Computed values

| formula | symmetry | case | theory | result | lab value |
|---|---|---|---|---|---|
| Ba3NiTa2O9 | P-3m1 | at 600 K | r2SCAN+U | lattice thermal conductivity (a) 3.4 W/(m K); lattice thermal conductivity (b) 3.4 W/(m K); lattice thermal conductivity (c) 2.8 W/(m K) | - |
| LuY3O6 | C2 | for T = 300 K | r2SCAN | lattice thermal conductivity (a) 10 W/(m K); lattice thermal conductivity (b) 9.8 W/(m K); lattice thermal conductivity (c) 9.9 W/(m K) | - |
| BaLaCuS3 | Pnma | at 600 K | r2SCAN+rVV10 | lattice thermal conductivity (a) 0.87 W/(m K); lattice thermal conductivity (b) 1.3 W/(m K); lattice thermal conductivity (c) 0.72 W/(m K) | - |
| BaGa2GeSe6 | P1 | for T = 300 K | r2SCAN+rVV10 | lattice thermal conductivity (a) 0.78 W/(m K); lattice thermal conductivity (b) 0.81 W/(m K); lattice thermal conductivity (c) 0.75 W/(m K) | BaGa2GeSe6 (R3): thermal conductivity 0.63 W/(m K) (in the basal plane, 298 K), thermal conductivity 0.76 W/(m K) (along c, 298 K) |
| BaTa2O6 | Pbam | at 300 K | r2SCAN | lattice thermal conductivity (a) 2.6 W/(m K); lattice thermal conductivity (b) 2.5 W/(m K); lattice thermal conductivity (c) 8.7 W/(m K) | - |
| Ba2Ca2As2O | I4/mmm | for T = 600 K | r2SCAN+rVV10 | lattice thermal conductivity 1.8 W/(m K); isotopically pure lattice thermal conductivity 1.8 W/(m K); lattice thermal conductivity in 100 nm grains 1.3 W/(m K); lattice thermal diffusivity 1.2 mm²/s; isochoric heat capacity 1.53 MJ/(m³ K); heat capacity weighted anharmonic linewidth percent of frequency 4.3 | - |
| HfGeS4 | Cmc21 | for T = 600 K | r2SCAN+rVV10 | lattice thermal conductivity (a) 11 W/(m K); lattice thermal conductivity (b) 0.82 W/(m K); lattice thermal conductivity (c) 2.5 W/(m K) | - |
| SrCaSn2O6 | Pmn21 | for T = 300 K | r2SCAN | lattice thermal conductivity 4.8 W/(m K); isotopically pure lattice thermal conductivity 4.8 W/(m K); lattice thermal conductivity in 100 nm grains 3.3 W/(m K); lattice thermal diffusivity 1.9 mm²/s; isochoric heat capacity 2.58 MJ/(m³ K); heat capacity weighted anharmonic linewidth percent of frequency 2.4 | - |
| BiCrGeO6 | P42nm | for T = 300 K | r2SCAN+U | lattice thermal conductivity (a) 15 W/(m K); lattice thermal conductivity (b) 15 W/(m K); lattice thermal conductivity (c) 18 W/(m K) | - |
| GaAlVF6 | P312 | for T = 300 K | r2SCAN+U | lattice thermal conductivity 1.4 W/(m K); isotopically pure lattice thermal conductivity 1.4 W/(m K); lattice thermal conductivity in 100 nm grains 1.4 W/(m K); lattice thermal diffusivity 0.62 mm²/s; isochoric heat capacity 2.32 MJ/(m³ K); heat capacity weighted anharmonic linewidth percent of frequency 4.1 | - |
| CaV(BO3)2 | P-1 | for T = 600 K | r2SCAN+U | lattice thermal conductivity 4.5 W/(m K); isotopically pure lattice thermal conductivity 4.6 W/(m K); lattice thermal conductivity in 100 nm grains 3.9 W/(m K); lattice thermal diffusivity 1.3 mm²/s; isochoric heat capacity 3.43 MJ/(m³ K); heat capacity weighted anharmonic linewidth percent of frequency 3.4 | - |
| SrZnSb | C2/m | for T = 600 K | r2SCAN+rVV10 | lattice thermal conductivity 1.2 W/(m K); isotopically pure lattice thermal conductivity 1.2 W/(m K); lattice thermal conductivity in 100 nm grains 0.95 W/(m K); lattice thermal diffusivity 0.83 mm²/s; isochoric heat capacity 1.41 MJ/(m³ K); heat capacity weighted anharmonic linewidth percent of frequency 5.0 | - |
| R-Nb2O5 | - | for T = 300 K | r2SCAN | lattice thermal conductivity 9.4 W/(m K); isotopically pure lattice thermal conductivity 9.4 W/(m K); lattice thermal conductivity in 100 nm grains 6.8 W/(m K); lattice thermal diffusivity 4.2 mm²/s; isochoric heat capacity 2.22 MJ/(m³ K); heat capacity weighted anharmonic linewidth percent of frequency 2.6 | Nb2O5 (amorphous): thermal conductivity 1 W/(m K) (film, 298 K, before heating, picosecond thermoreflectance) |
| CoMn4O8 | C2/m | for T = 600 K | r2SCAN+U | lattice thermal conductivity (a) 6.4 W/(m K); lattice thermal conductivity (b) 7.7 W/(m K); lattice thermal conductivity (c) 2.9 W/(m K) | - |
| La3WO6Cl3 | P63/m | for T = 300 K | r2SCAN | lattice thermal conductivity (a) 2.3 W/(m K); lattice thermal conductivity (b) 2.3 W/(m K); lattice thermal conductivity (c) 5.1 W/(m K) | - |
| AuInS2 | P63/mmc | at 300 K | r2SCAN | lattice thermal conductivity (a) 5.7 W/(m K); lattice thermal conductivity (b) 5.7 W/(m K); lattice thermal conductivity (c) 13 W/(m K) | - |